Calculated properties

Calculations on CaSn2I6 (R-3m) with r²SCAN+rVV10 yield an electron mass (in the ab plane) of 0.28 m_e and an electron mass (along c) of 10 m_e.

With vdW-DF-C09, we obtain for chalcopyrite-type zinc tin antimonide (-3% axial strain in the [110] direction) an energy relative to the unstrained cell of 6.159 meV/atom and a uniaxial stress, positive in tension of -2.039 GPa.

Calculations on a Hf_Ti center (11-fold site) in Ti2As (P31m, #157) (1 of 18 replaced) with HSE06 yield a substitution energy of 0.03 eV.

With r2SCAN, we obtain for RuTa in contact with amorphous HfSiO4 (remark: a learned potential made the glass) a work function of the parted electrode of 4.089 eV and a unrelaxed work of separation of 1.857 J/m².

With HSE06, we obtain for LiTl3Mo2O8 (P6_3mc, #186) a theoretical band gap of 4.98 eV.

With HSE06, we obtain for MgCoF5 (C2/c, #15) a sizes of the largest moments within atomic spheres (Co) of 3.18 μB and a sizes of the largest moments within atomic spheres (F) of 0.14 μB.

Calculations on In3BP4 (Pmm2) with PBEsol yield a theoretical band gap of 0.32 eV.

With r2SCAN, we obtain for Cs2KLaF6 (P2_1/c, #14) a hole mass (along b) of 8.3 m_e, a hole mass (at 2° from the normal to the bc plane) of 8.5 m_e and a hole mass (at 2° from c) of 8.8 m_e.

With r2SCAN, we obtain for F as an interstitial at the interface of PtSi(110) on Si0.5Ge0.5(111) (0.63×10¹⁴ per cm²) (remark: another sort of site lies lower; the Fermi level reaches a band edge; an idealized interface; this method failed its lab check) a shift of the electron barrier (doped less clean) of -0.02 eV.

With r2SCAN, we obtain for ScHf3 (Imm2, #44) a field gradient Vzz (Sc) of 1.65 ×10²¹ V/m², a field gradient's asymmetry (Sc) of 0.98, a quadrupole coupling size (Sc) of 8.80 MHz and a highest NQR line (Sc) of 1.69 MHz.

Calculations on Ba2TiOS3 (Immm, #71) (constrained to the Ba2HfOS3 lattice) with PBEsol+U yield a lowest optical phonon at the zone centre (negative if imaginary) of -441.2 cm⁻¹.

With r2SCAN, we obtain for Ba3Au4Zn2 (C2/m, #12) a states at the Fermi level of 0.68 per eV per atom.

With Boltzmann equation in PET-MAD, on a structure that the potential relaxed and DFT didn't, we obtain for lithium orthovanadate (I-42m, #121) (temperature: 300) a mean lattice thermal conductivity at 300 K by the Boltzmann equation in a learned potential of 15.24 W/(m K), a lattice thermal conductivity in its best direction at 300 K by the Boltzmann equation in a learned potential of 15.86 W/(m K), a lattice thermal conductivity in its worst direction at 300 K by the Boltzmann equation in a learned potential of 14.00 W/(m K), a ratio of the best direction's lattice thermal conductivity to the worst's at 300 K by the Boltzmann equation in a learned potential of 1.13, a mean lattice thermal conductivity with one isotope of each element at 300 K by the Boltzmann equation in a learned potential of 15.38 W/(m K) and a mean width of the phonons, as a share of their frequency, at 300 K by the Boltzmann equation in a learned potential of 1.31 %.

With r²SCAN+rVV10, we obtain for a Ca(OH)2/In2Se3-tet heterobilayer a binding energy of 10.9 meV/Å², a spacing of 2.44 Å and an interface dipole of -0.109 eV.

Calculations on Ru4Ir3 (P6_3/m, #176) with r2SCAN yield a colour CIELAB (L*) of 86, a colour CIELAB (a*) of -2, a colour CIELAB (b*) of -3 and a colour CIELAB (C*) of 3.

Calculations on Y6PtO12 (R-3) (at 600 K) with r2SCAN yield a lattice thermal conductivity (a) of 2.2 W/(m K), a lattice thermal conductivity (b) of 2.2 W/(m K) and a lattice thermal conductivity (c) of 2.5 W/(m K).

Calculations on B4NP2As (R3m, #160) with PET-OMat-S (machine-learned potential) yield an energy of formation of -0.13 eV per atom.

With r2SCAN, we obtain for SrMn2Al9 (P6/mmm, #191) a net moment of 0.30 μB per atom.

With r²SCAN+rVV10 with HSE06 band edges, we obtain for a H_i center in TlCuThSe3 (Cmcm, #63) (growth conditions giving the lowest defect formation energy) a formation energy with Fermi level at valence band top (charge +1) of 0.91 eV, a formation energy with Fermi level at valence band top (charge 0) of 1.78 eV and a formation energy with Fermi level at valence band top (charge -1) of 2.72 eV.

With r2SCAN, we obtain for europium titanate (I4/mcm, #140) a permittivity at 633 nm (ε1) of 2.6 and a permittivity at 633 nm (ε2) of 1.4.

With r²SCAN+rVV10, we obtain for NaOsCl6 (P4_2/m, #84) a Neel temperature of 33 K, a mean field temperature of 78 K, a Curie Weiss temperature of -81 K, a magnon bandwidth of 14 meV and a fastest magnon speed of 8.9 km/s.

Calculations on Ba3Ag3Al (C2/m, #12) with r2SCAN yield a states at the Fermi level of 0.66 per eV per atom.

With PBEsol, we obtain for spinel mercury chromium selenide a spin moment of Cr of 2.78 μB. Experimentally, it has an ordered moment of 3 μB (for Cr, 2 K, saturation magnetization per Cr ion).

With r2SCAN, we obtain for tin disulfide (Fd-3m, #227) (+3.6% shear, axes [001] and [110]) a lowest optical phonon at the zone centre (negative if imaginary) of 61.74 cm⁻¹, a mean electronic relative permittivity of 6.389 and a long-wavelength refractive index (mean over directions) of 2.528. In the lab, unstrained SnS2 (CdI2 type, P-3m1) shows a refractive index of 2.72 (single crystal, at 2100 nm, in the basal plane, 300 K, reflectivity). In the lab, unstrained SnS2 (P-3m1) shows an electronic permittivity of 7.6 (in the basal plane).